Task: estimate the EAM (force field) result for AgAu$_{5}$ (Cmmm) (uniaxially strained by +0.5% along [010]) (remark: without LO-TO splitting).
Answer: top zone-centre optical mode 143 cm^-1

Task: estimate the r2SCAN result for gamma-Bi$_{2}$O$_{6}$W (remark: without LO-TO splitting).
Answer: top zone-centre optical mode 985 cm^-1
Experiment gives it a highest zone-centre phonon of 816 cm⁻¹ (orthorhombic Aurivillius, powder, 300 K, Raman).

Q: What does PBEsol give for CaGePtSi$_{2}$ (I4mm) (remark: without LO-TO splitting)?
A: The top zone-centre optical mode is 350 cm^-1.

Q: What does PBEsol give for Cs$_{2}$Te$_{5}$ (C2/m) (lattice parameters set to Rb$_{2}$Te$_{5}$ values) (remark: without LO-TO splitting)?
A: The top zone-centre optical mode is 144 cm^-1.

Q: What does r2SCAN+rVV10 give for C2H4O2N2 (P21/c) (remark: without LO-TO splitting)?
A: The top zone-centre optical mode is 3117 cm^-1.

Task: estimate the HSE06 result for Mo$_{3}$Pt$_{2}$W$_{3}$ (P-4m2) (remark: without LO-TO splitting).
Answer: top zone-centre optical mode 233 cm^-1

Task: estimate the PBEsol result for Al$_{4}$Ni$_{3}$Ti (I4/mmm) (remark: without LO-TO splitting).
Answer: top zone-centre optical mode 401 cm^-1

Task: estimate the r2SCAN result for GeO$_{12}$P$_{3}$Ta (R3c) (remark: has imaginary modes; without LO-TO splitting).
Answer: top zone-centre optical mode 1291 cm^-1

Q: What does r2SCAN give for F$_{8}$Hg$_{2}$Sr (I422) (remark: without LO-TO splitting)?
A: The top zone-centre optical mode is 482 cm^-1.

Q: What does PBEsol give for CdO$_{6}$TiW (P-31c) (remark: without LO-TO splitting)?
A: The top zone-centre optical mode is 783 cm^-1.

Q: What does PET-OMat-S (machine-learned potential) give for SnGe2SiS8 (P-4) (remark: without LO-TO splitting)?
A: The top zone-centre optical mode is 512 cm^-1.

Task: estimate the N12 result for LaPt2Zn2 (I4/mmm) (remark: without LO-TO splitting).
Answer: top zone-centre optical mode 182 cm^-1

Q: What does PBEsol give for K$_{3}$NbO$_{4}$ (Imm2) (lattice parameters set to Tl$_{3}$NbO$_{4}$ values) (remark: without LO-TO splitting)?
A: The top zone-centre optical mode is 852 cm^-1.

Task: estimate the PBEsol result for Ta2NbVN4 (Pmm2) (remark: without LO-TO splitting).
Answer: top zone-centre optical mode 661 cm^-1

Task: estimate the r2SCAN result for TiPdGe (Pnma) (remark: without LO-TO splitting).
Answer: top zone-centre optical mode 283 cm^-1

Q: What does HSE06 give for NbGa (Cmcm) (-0.5% biaxial strain in the (010) plane) (remark: without LO-TO splitting)?
A: The top zone-centre optical mode is 309 cm^-1.